Calculated properties

As measured, PbO2 (P42/mnm) at ambient pressure has a volume of 13.88 Å³/atom (diffraction). Within r2SCAN meta-GGA, PbO2 (Pnnm) (at 3 GPa) is found to have a mean atomic volume of 13.9 Å^3/atom.
AsPSnZn (Cc, no. 9) was studied in r2SCAN meta-GGA, where its mean atomic volume equals 23.9 Å^3/atom.
Zr2Co2Li (Immm) (-3% uniaxial strain along [010]) was studied in DFT-LDA, where its mean atomic volume equals 14.5 Å^3/atom.
Cu2RhZn4 (Cmmm, no. 65) was studied in r2SCAN meta-GGA, where its mean atomic volume equals 14.0 Å^3/atom.
Within r2SCAN meta-GGA, BaBi2Pd4 (I4/mcm, no. 140) is found to have a mean atomic volume of 22.4 Å^3/atom.
Within r2SCAN meta-GGA, AgNi2Sr2 (Immm, no. 71) is found to have a mean atomic volume of 22.1 Å^3/atom.
Within r2SCAN meta-GGA, Ni4Cu20Be22PbSn (P4mm) is found to have a mean atomic volume of 10.4 Å^3/atom.
Measurements on O3SeSr (P21/m) find a volume of 15.29 Å³/atom (295 K, diffraction). Within r2SCAN meta-GGA, O3SeSr (P21/c, no. 14) is found to have a mean atomic volume of 16.0 Å^3/atom.
Ag3AuSr6 (P21/m, no. 11) was studied in r2SCAN meta-GGA, where its mean atomic volume equals 36.7 Å^3/atom.
Within r2SCAN meta-GGA, BaLa2ZnSe5 (I4/mcm) is found to have a mean atomic volume of 27.5 Å^3/atom.
Ag5ClF4 (I4/m, no. 87) was studied in DFT (PBEsol), where its mean atomic volume equals 15.1 Å^3/atom.
Within PET-OMat-S (machine-learned potential), Ni3Cu2Zn3 (Immm) (+1.5% biaxial strain in the (001) plane) is found to have a mean atomic volume of 12.2 Å^3/atom.
Within r2SCAN meta-GGA, Ge7Zr (Pmma, no. 51) is found to have a mean atomic volume of 20.8 Å^3/atom.
Within HSE06+D3(BJ), Lu5N4 (R-3m) is found to have a mean atomic volume of 14.7 Å^3/atom.
Within r2SCAN meta-GGA, Ba2ZrTiS6 (Pc) is found to have a mean atomic volume of 23.8 Å^3/atom.
Within DFT (PBEsol), Pt5Tl (Cmmm, no. 65) is found to have a mean atomic volume of 16.0 Å^3/atom.
Zr2AgNi3In2 (P-4m2) (-1.5% uniaxial strain along [001]) was studied in r2SCAN meta-GGA, where its mean atomic volume equals 16.3 Å^3/atom.
Within r2SCAN meta-GGA, AsBa4BiO8 (Cmmm, no. 65) (-0.75% uniaxial deformation along [100]) is found to have a mean atomic volume of 16.7 Å^3/atom.
Within r²SCAN+rVV10, CeCl4S4 (P-1, no. 2) is found to have a mean atomic volume of 27.0 Å^3/atom.
Within r²SCAN+SOC, La2O2PSbZn2 (P4mm, no. 99) (-1.5% uniaxial deformation along [100]) is found to have a mean atomic volume of 19.6 Å^3/atom.
Within PET-MAD-S 1.6+D3(BJ) (machine-learned potential), Rb4SSe (P4/mmm, no. 123) (-1% (001) biaxial strain) is found to have a mean atomic volume of 39.5 Å^3/atom.
Within r2SCAN meta-GGA, Ni2RhW (Pmmn, no. 59) is found to have a mean atomic volume of 12.5 Å^3/atom.
MnRu2Se5 (Pca21, no. 29) was studied in r²SCAN+rVV10, where its mean atomic volume equals 18.0 Å^3/atom.
Within r²SCAN+rVV10, Na3Nd2SbSe6 (C2/m, no. 12) is found to have a mean atomic volume of 26.4 Å^3/atom.